{"formula": "Zr2Pd4Au3", "sg": "#12", "xc": "r2SCAN", "mean ε2 over 800–2500 nm (interband only, no Drude term)": 25}
{"formula": "ZrMn2Cu3", "sg": "P4/mmm", "case": "on the lattice of ZrMn2Zn3", "xc": "PBEsol", "magnetization M [Bohr magnetons per atom]": 0.00}
{"formula": "CuMgV2O6", "sg": "#33", "xc": "r²SCAN+U", "remark": "the magnetic order is undecided", "site magnetic moment (max.) [Bohr magnetons]": 0.82, "magnetization [T]": 0.11, "ferromagnetic stabilization energy relative to the lowest competing magnetic order [meV per magnetic atom]": 0.0}
{"formula": "LiCa2PaS5", "sg": "#36", "xc": "r²SCAN+rVV10", "average volume per atom [Å³/atom]": 24.6}
{"formula": "Cs2NiCoO4", "sg": "#5", "xc": "r²SCAN+U", "enthalpy of formation [eV/atom]": -1.25}
{"formula": "vacancy-ordered double perovskite rubidium hexabromostannate", "sg": "#225", "measured": "C11 = 19 GPa (Brillouin scattering / ultrasonics), C12 = 10.4 GPa (Brillouin scattering / ultrasonics), C44 = 8.4 GPa (Brillouin scattering / ultrasonics)", "xc": "r²SCAN+rVV10", "elastic stiffness C11 [GPa]": 24.7, "elastic stiffness C12 [GPa]": 13.2, "elastic stiffness C44 [GPa]": 12.1}
{"formula": "Li4Ta3NbO12", "sg": "#146", "xc": "r2SCAN", "VBM shift per unit temperature at room temperature excluding lattice expansion [meV/K]": 0.52, "zero-point renormalization of the valence band maximum at fixed lattice parameters [meV]": 334, "VB edge energy shift ΔEv at room temperature excluding lattice expansion [meV]": 424}
{"formula": "TiMo2Cr2", "sg": "#63", "xc": "r2SCAN", "enthalpy of formation [eV/atom]": 0.08}
{"formula": "LaGaF6", "sg": "#225", "xc": "r2SCAN", "position of the strongest infrared absorption band [cm-1]": 489, "highest infrared intensity among the vibrational modes [km/mol]": 1825, "sum of IR intensities [km/mol]": 2647, "max. polar LO freq. [cm-1]": 599}
{"formula": "CsNaAsCl6", "sg": "#149", "xc": "r²SCAN+rVV10 shifted to the HSE06 gap", "refractive index for 589 nm light polarised normal to the c axis": 1.97, "index of refraction along c at a wavelength of 589 nm": 1.87}
{"formula": "C6H12CaO12Zn", "sg": "#15", "xc": "r²SCAN+rVV10", "mh* (DOS) [m_e]": 13, "effective DOS Nv (T = 300 K) [per cm³]": 1.2e+21, "valence-band separation Ev1 − Ev2 [eV]": 0.00}
{"formula": "Cs2TlYbF6", "sg": "#225", "xc": "r2SCAN", "formation energy relative to the convex hull [meV atom⁻¹]": 9, "atomisation energy per atom [eV/atom]": 4.30, "volumetric mass density [g cm⁻³]": 5.72, "heat of formation with spin-orbit effects included [eV/atom]": -3.219}
{"formula": "AgLaPd2Al2", "sg": "#164", "xc": "r2SCAN", "enthalpy of formation [eV/atom]": -0.69}
{"formula": "Sc15CO6N8", "sg": "#71", "xc": "r2SCAN", "average volume per atom [Å³/atom]": 11.3}
{"formula": "ZrTiTe4", "sg": "#10", "case": "-3% [001] uniaxial strain, lateral dimensions fixed", "xc": "r²SCAN+D3(BJ)", "frequency of the lowest Γ-point optical mode (negative values denote imaginary frequencies) [cm-1]": 80.04}
{"formula": "MnSbS2Br", "sg": "#12", "case": "-3% biaxial (001) strain at constant perpendicular cell length", "xc": "HSEsol", "magnetization M [Bohr magnetons per atom]": 1.00}